Formula	Symmetry	System	measured	Method	Remark	Result
Tl6WO12	R-3	-	-	HSE06	-	theoretical bandgap energy 1.4 eV
HfN₂Zr	R3̄m	-	-	Eliashberg theory (on r2SCAN's linear response, with PBEsol's spin-orbit correction)	-	Sommerfeld constant from r2SCAN with any spin-orbit coupling correction included 5.48 mJ/(mol K²); anisotropic Eliashberg T_c (r2SCAN, with any spin-orbit correction) 13.5 K; λ 0.87; superconducting critical temperature T_c from the isotropic Eliashberg equations 12.7 K; r2SCAN pairing gap variation over the Fermi surface, with spin-orbit correction if any 47 %; clean-limit London penetration depth (r2SCAN, with any spin-orbit correction) 35 nm
AsFrSn	P6₃mc	119Sn Mössbauer spectrum	-	r2SCAN+rVV10	-	Sn Mössbauer isomer shift with respect to CaSnO₃ or SnO₂ 2.45 mm/s; quadrupolar splitting for Sn 1.27 mm/s; EFG tensor eigenvalue V_zz for Sn -15.3 ×10²¹ V/m²; η_Q(Sn) 0.00
spinel ZnIn2O4	Fd-3m	N on O's site	-	r2SCAN with HSE06 band edges	-	number of unpaired electrons per defect of charge +1 2; number of unpaired electrons per defect of charge 0 1; number of unpaired electrons per defect of charge -1 0.00
Cu₄Te₄Ti	I4̄2m	-	-	PET-OMAD-S (machine-learned potential)	-	C44 27.71 GPa; maximum phonon frequency at Γ (simulation cell) 273.3 1/cm; ν_H 0.322; polycrystalline longitudinal sound velocity 3.749 km s⁻¹; polycrystalline shear wave velocity 1.922 km s⁻¹; Debye temperature (elastic) 224.8 K
AmBrO	P4/nmm	-	-	r2SCAN+rVV10	-	distance between the nearest americium and oxygen atoms 2.32 Å; distance between the nearest americium and bromine atoms 3.19 Å
Ba3Pd2Zn4	C2/m	-	-	r²SCAN	-	5p-projected electron count per Ba site in the occupied bands 6.0; band center ε_5p − E_F of occupied Ba states -14.01 eV; 4d-projected electron count per Pd site in the occupied bands 9.7; band center ε_4d − E_F of occupied Pd states -2.85 eV; 3d-projected electron count per Zn site in the occupied bands 10; band center ε_3d − E_F of occupied Zn states -7.36 eV
CoPdRhTa	Pmmm	-	-	r²SCAN	-	Bader partial charge averaged over Ta sites 1.48 e; Bader partial charge averaged over Co sites -0.04 e; Bader partial charge averaged over Rh sites -0.74 e; Bader partial charge averaged over Pd sites -0.70 e
Ag2MoO4	Fd-3m	-	volume 14.45 Å³/atom (298 K, diffraction)	r²SCAN	-	atomic volume 14 Å³ per atom
AlN	-	geometry optimized with r2SCAN	band gap 6.2 eV (adamantine, 300 K)	HSE06 with spin-orbit coupling	-	theoretical direct gap E_g^dir 5.60 eV
H₅K	Imm2	-	-	r²SCAN	-	shortest H–H bond length 0.75 Å; distance between the nearest potassium and hydrogen atoms 2.68 Å
BaP₂Si₂	P4₂mc	for T = 300 K	-	r²SCAN	-	phonon frequency below which 50% of the heat is carried for a grain size of 100 nm 51 1/cm; phonon frequency below which 90% of the heat is carried for a grain size of 100 nm 194 1/cm
Ba₃O₅Sn	I4/mcm	holes	-	HSE06 + spin-orbit coupling	-	Seebeck coefficient (1e+18 cm⁻³ doping, 600 K) 798 μV/K; Seebeck coefficient (1e+19 cm⁻³ doping, 600 K) 600 μV/K; Seebeck coefficient (1e+20 cm⁻³ doping, 600 K) 401 μV/K; Seebeck coefficient (1e+21 cm⁻³ doping, 600 K) 202 μV/K
Fe₄HfSc	F4̄3m	-	-	r²SCAN	-	3d-projected electron count per Sc site in the occupied bands 2.0; band center ε_3d − E_F of occupied Sc states -1.84 eV; 5d-projected electron count per Hf site in the occupied bands 3.2; band center ε_5d − E_F of occupied Hf states -2.19 eV; 3d-projected electron count per Fe site in the occupied bands 6.8; band center ε_3d − E_F of occupied Fe states -2.36 eV
ordered Mg₀.₅Cd₀.₅Te	Amm2	-	-	r2SCAN and r2SCAN+rVV10	signs depend on the cell's orientation	bare electronic contribution to r42 2.33 pm/V; bare electronic contribution to r51 -2.17 pm/V; bare electronic contribution to r23 2.18 pm/V; bare electronic contribution to r13 -1.93 pm/V; bare electronic contribution to r33 0.28 pm/V
CaO₃Ru	Pnma	-	-	r²SCAN	-	axial thermal expansivity (1/a)(da/dT) at 300 K 0.3 ppm/°C; coefficient of linear thermal expansion (CLTE) parallel to b at 300 K 10.0 ppm/°C; c-axis CTE at 300 K 15.6 ppm/°C
Ca₄Al₂(CO₃)(OH)₁₂·5H₂O	P1	-	-	r2SCAN and r2SCAN+rVV10	signs depend on the cell's orientation	linear electro-optic coefficient r63 -0.15 pm/V; linear electro-optic coefficient r43 0.12 pm/V; linear electro-optic coefficient r42 0.12 pm/V; linear electro-optic coefficient r32 -0.12 pm/V; linear electro-optic coefficient r13 -0.12 pm/V; linear electro-optic coefficient r33 0.10 pm/V
AgBiF4	I41md	-	-	HSE06	-	theoretical bandgap energy 4.8 eV
AgCo₂Mg₂Zn₅	P4/mbm	neutral Ag vacancy defect, Ag-rich limit	-	r²SCAN	-	unrelaxed formation energy E_f 1.09 eV; change in net magnetisation 0.0 μB
La₃NiPt₂	Pnma	-	-	r²SCAN	-	EFG tensor eigenvalue V_zz for Ni 4.50 ×10²¹ V/m²; η_Q(Ni) 0.19; Ni NQCC (absolute value) 17.6 MHz; max. NQR freq. (Ni) 8.86 MHz
Bi₂CuTi₆	P6̄2m	-	-	r²SCAN	-	Fermi-level DOS including spin-orbit effects 0.69 per eV per atom
ScInO3	R-3	interstitial Sc, in the growth that favours it most	-	r2SCAN with HSE06 band edges	further charges may be stable	midgap formation energy 1.59 eV
BaO₃Sn	C2/c	-	BaO3Sn (Pm-3m): volume 13.87 Å³/atom (diffraction)	r²SCAN	-	atomic volume 17 Å³ per atom
Ba₃MgSn	P2₁/c	-	-	r²SCAN	-	Bader partial charge averaged over Ba sites 0.99 e; Bader partial charge averaged over Mg sites -0.67 e; Bader partial charge averaged over Sn sites -2.30 e
hexagonal Ti₃Al(101̄0)/tetragonal NbO₂(100)	-	-	-	r2SCAN+rVV10	-	shortest distance across the interface 1.94 Å; interface dipole -0.156 eV
ordered Ba₁.₅Sr₀.₅ZrS₂Te₂	Amm2	-	-	PBEsol	-	ΔE_f -1.7 eV per atom
Se₂Si	I4̄2d	-	Se2Si (phase not stated): band gap 2.4 eV	LDA	-	theoretical bandgap energy 2.1 eV
ClCsGeO₆	P312	-	-	PBEsol	-	static dielectric constant 10
NaCl-type GaN	-	ε_biax = -3% in the (111) plane, all other strains zero	-	LDA	doubtful: the pseudopotential, basis or grid may have caused an error	lowest q = 0 optical phonon frequency ν_opt (minus sign if imaginary) 398.9 1/cm
Ag₂CrF₈Ga	Cmmm	-	-	r2SCAN+U	-	effective mass of holes in the a direction 2.6 mₑ; effective hole mass along the crystallographic c axis 4.2 mₑ
Al₂In₂Sb₅Tl	Imm2	-	-	PET-OMat-S (machine-learned potential)	-	modulus of rigidity (Hill average) 20.52 GPa; E_VRH 52.53 GPa; ν_H 0.280; polycrystalline longitudinal sound velocity 3.555 km s⁻¹; polycrystalline shear wave velocity 1.965 km s⁻¹; Debye temperature (elastic) 200.7 K
MgIn2SnAs4	I-42m	-	-	r2SCAN + spin-orbit coupling	The undoped crystal's own electrons and holes change the coefficient by 10 μV/K or more up to 10¹⁸ per cm³ at 600 K and up to 10¹⁹ at 900 K, and the second set's often at heavier doping and lower temperature too. Those values hang on the gap, and on giving electrons and holes the same relaxation time. r2SCAN usually makes a gap too narrow. HSE06 gives these bands a gap of 0.85 eV	carrier concentration n = p in the undoped material at 300 K 3.9e+13 cm^-3; carrier concentration n = p in the undoped material at 600 K 3.2e+16 cm^-3; carrier concentration n = p in the undoped material at 900 K 4.3e+17 cm^-3